Calculated properties

With r²SCAN+rVV10, we obtain for AcCI (space group C2/m) an E_above_hull of 0.0 meV per atom, an atomization energy per atom of 5.38 eV per atom, a DOS at the Fermi level of 0.29 per eV per atom, a band value of the electronic specific heat coefficient of 2.07 mJ/(mol K²), a mass per unit volume of 6.56 g/cm³ and a heat of formation with spin-orbit effects included of -1.031 eV per atom.
With DFT (PBEsol), we obtain for α-PbO2-type MgH2 (started as Pbcn) a minimum optical phonon frequency ω_min at the Γ point (imaginary modes negative) of 177.7 cm-1, a constant-pressure heat capacity at room temperature of 35.70 J/(mol K) and a S(298.15 K) of 31.86 J/(mol K). As measured, MgH2 (P42/mnm) has a heat capacity of 35.4 J/(mol K) (298.15 K, evaluated compilation) and a standard entropy of 31.1 J/(mol K) (single crystal, 298 K).
Calculations on Ba2GeTe5 (space group Pnma, orthorhombic) with r²SCAN+rVV10 yield an E_above_hull of 0.0 meV per atom, an atomization energy per atom of 3.75 eV per atom, a DOS at the Fermi level of 0.13 per eV per atom, a band value of the electronic specific heat coefficient of 2.48 mJ/(mol K²), a mass per unit volume of 5.77 g/cm³ and a heat of formation with spin-orbit effects included of -1.119 eV per atom. Measurements on Ba2GeTe5 (orthorhombic) find a density of 5.863 g/cm³ (single crystal, X-ray density).
Calculations on Y2Ni5Si3 (space group Ibam) with r2SCAN meta-GGA yield an E_above_hull of 42 meV per atom, an atomization energy per atom of 5.26 eV per atom, a DOS at the Fermi level of 0.56 per eV per atom, a band value of the electronic specific heat coefficient of 13.2 mJ/(mol K²) and a mass per unit volume of 6.31 g/cm³.
With r2SCAN meta-GGA, we obtain for Nd4N2Se3 (space group C2/c) a constant-volume heat capacity at 50 K of 75.6 J/(mol K), a constant-volume heat capacity at 100 K of 138.6 J/(mol K), a constant-volume heat capacity at 200 K of 184.5 J/(mol K), a constant-volume heat capacity at 298 K of 202.5 J/(mol K), a constant-volume heat capacity at 600 K of 217.8 J/(mol K) and a constant-volume heat capacity at 1000 K of 222.3 J/(mol K).
Calculations on AgFe(SeO4)2 (space group C2/m, monoclinic) with r²SCAN+U yield a 50 K vibrational entropy of 34 J/(mol K), a 100 K vibrational entropy of 90 J/(mol K), a 200 K vibrational entropy of 192 J/(mol K), a 298 K vibrational entropy of 274 J/(mol K), a 600 K vibrational entropy of 449 J/(mol K) and a 1000 K vibrational entropy of 593 J/(mol K).
Calculations on Mn3Al5 (space group I4/mmm, tetragonal) with r2SCAN meta-GGA yield an E_above_hull of 0.0 meV per atom, an atomization energy per atom of 3.74 eV per atom, a DOS at the Fermi level of 0.29 per eV per atom, a band value of the electronic specific heat coefficient of 5.36 mJ/(mol K²) and a mass per unit volume of 4.42 g/cm³.
Calculations on Sc6Ag5In (space group Cmmm) with r2SCAN meta-GGA yield an E_above_hull of 8 meV per atom, an atomization energy per atom of 3.73 eV per atom, a DOS at the Fermi level of 0.66 per eV per atom, a band value of the electronic specific heat coefficient of 18.7 mJ/(mol K²) and a mass per unit volume of 6.28 g/cm³.
With r2SCAN meta-GGA, we obtain for BaIn2Ge2 (space group Pnma, orthorhombic) an E_above_hull of 8 meV per atom, an atomization energy per atom of 3.36 eV per atom, a DOS at the Fermi level of 0.09 per eV per atom, a band value of the electronic specific heat coefficient of 1.05 mJ/(mol K²) and a mass per unit volume of 5.98 g/cm³.
Calculations on CaVTeO6 (space group P-31c, trigonal) with r2SCAN meta-GGA yield a 50 K vibrational entropy of 10.8 J/(mol K), a 100 K vibrational entropy of 39.6 J/(mol K), a 200 K vibrational entropy of 104.4 J/(mol K), a 298 K vibrational entropy of 162.9 J/(mol K), a 600 K vibrational entropy of 294.3 J/(mol K) and a 1000 K vibrational entropy of 403.2 J/(mol K).
With DFT (PBEsol), we obtain for NbV2S3 (space group R32) a mean linear thermal expansivity at room temperature of 7.970 ×10⁻⁶ K⁻¹, a thermodynamic Grüneisen parameter γth at room temperature of 1.681, a constant-pressure heat capacity at room temperature of 132.30 J/(mol K) and a S(298.15 K) of 128.34 J/(mol K).
Calculations on Fe2Ge (space group I4/mmm) with r2SCAN meta-GGA yield an E_above_hull of 86 meV per atom, an atomization energy per atom of 4.38 eV per atom, a DOS at the Fermi level of 0.59 per eV per atom, a band value of the electronic specific heat coefficient of 4.17 mJ/(mol K²) and a mass per unit volume of 8.04 g/cm³.
With PBEsol+DMFT, we obtain for NbWMn4 (space group P-3m1, trigonal) a γ of 33.576 mJ/(mol K²).
Calculations on MgMn2Pd9 (space group P4/mmm, tetragonal) with r2SCAN meta-GGA yield an E_above_hull of 4 meV per atom, an atomization energy per atom of 4.15 eV per atom, a DOS at the Fermi level of 0.86 per eV per atom, a band value of the electronic specific heat coefficient of 24.4 mJ/(mol K²) and a mass per unit volume of 10.1 g/cm³.
Calculations on LaNi4Zn2 (space group I4/mmm, tetragonal) with r2SCAN meta-GGA yield an E_above_hull of 114 meV per atom, an atomization energy per atom of 3.85 eV per atom, a DOS at the Fermi level of 0.62 per eV per atom, a band value of the electronic specific heat coefficient of 10.22 mJ/(mol K²) and a mass per unit volume of 8.46 g/cm³.
Calculations on Sc4SbTe3 (space group P63/mmc) (element: Te) with r²SCAN+rVV10, harmonic yield a r2SCAN first phonon gap ω_top/ω_bottom (no gap = 1) of 1.24, a DFT-r2SCAN zero point energy of 27.8 meV per atom, an entropy of lattice vibrations at 298 K at the r2SCAN level of 288.0 J/(mol K), a r2SCAN Te-projected mean phonon frequency ⟨ω⟩ of 114 cm-1, a r²SCAN average force constant of tellurium of 112 N/m and a single-axis r.m.s. atomic displacement √⟨u²⟩ of Te at T = 0 K (r2SCAN meta-GGA) of 0.0365 Å.